tetragonal CuGaS4Zn2 (I-42m, tetragonal) was studied in r2SCAN with HSE06 band edges, where its p-type doping limit above the VBM equals 0.39 eV and its n-type pinning energy below the conduction band minimum equals 0.85 eV.
monoclinic Na2PaPo3 (C2/m, monoclinic) was studied in r2SCAN+rVV10 shifted to the HSE06 gap, where its calculated offset of the absorption onset above the band gap equals 0.44 eV, its direct absorption edge (α = 10 μm⁻¹) equals 3.04 eV, its direct contribution to the absorption coefficient at 589 nm equals 0.68 per μm and its ideal solar conversion efficiency of a 0.5 micron thick PV cell without phonon-assisted absorption equals 11.0 %.
Within r2SCAN meta-GGA, cubic PuZn2 (Fd-3m, cubic) is found to have an average volume per atom of 19 Å³/atom. Experiment gives PuZn2 (Fd-3m) a volume of 19.47 Å³/atom (diffraction).
Sn replacing Bi in tetragonal Bi2DyIO4 (P4/mmm, tetragonal) (growth conditions most conducive to defect formation) was studied in r2SCAN with HSE06 band edges, where its energy of defect formation with the Fermi level at the gap centre equals 1.60 eV.